Computed values

Compound; Space group; System; Method; Remark; Highest optical phonon frequency at Γ [cm-1]; expt.
CaHgO2; P63/mmc; -; MACE-MPA-0 (machine-learned potential); without LO-TO splitting; 741; -
GdAlO3 perovskite; Pnma; -; PBEsol; without LO-TO splitting; 723; -
CaLaMgTaO₆; Pc; -; r²SCANh; without LO-TO splitting; 790; -
TlNbOBr₄; C2; -; r²SCAN+rVV10; without LO-TO splitting; 695; -
FeN₂F₂; C2/m; -; r²SCAN+rVV10; without LO-TO splitting; 2378; -
ordered NbGa₀.₅Al₁.₅; R-3m; -; PBEsol; without LO-TO splitting; 541; -
GeS₂; Ibam; -; r²SCAN+rVV10; without LO-TO splitting; 455; -
KPt₂Se₃; R-3m; -; PBEsol; without LO-TO splitting; 230; -
InSbF₆; C2/m; +0.75% [100]/[010] shear strain; PBEsol; without LO-TO splitting; 537; -
KAsTe₂; R3m; -; PBEsol; without LO-TO splitting; 188; -
skutterudite CoSb₃; -; -; optB88-vdW; without LO-TO splitting; 253; highest zone-centre phonon 275 cm⁻¹ (infrared reflectivity)
ordered Sn₀.₅Ge₀.₅O₂; Cmmm; -; SevenNet-0+D3(BJ) (machine-learned potential); without LO-TO splitting; 776; -
ordered In₀.₅Ga₀.₂₅Al₀.₂₅P; Cm; biaxial ε_∥ = -2.4%, (100) plane; r2SCAN; without LO-TO splitting; 435; -
Sb₂Ti₄O₁₁; C2/m; -; HSE06; without LO-TO splitting; 947; -
Al3BN4; P-43m; +1% biaxial strain in the (110) plane; r²SCAN+D4; without LO-TO splitting; 783; -
TaGe; P2₁3; -; r2SCAN; without LO-TO splitting; 279; -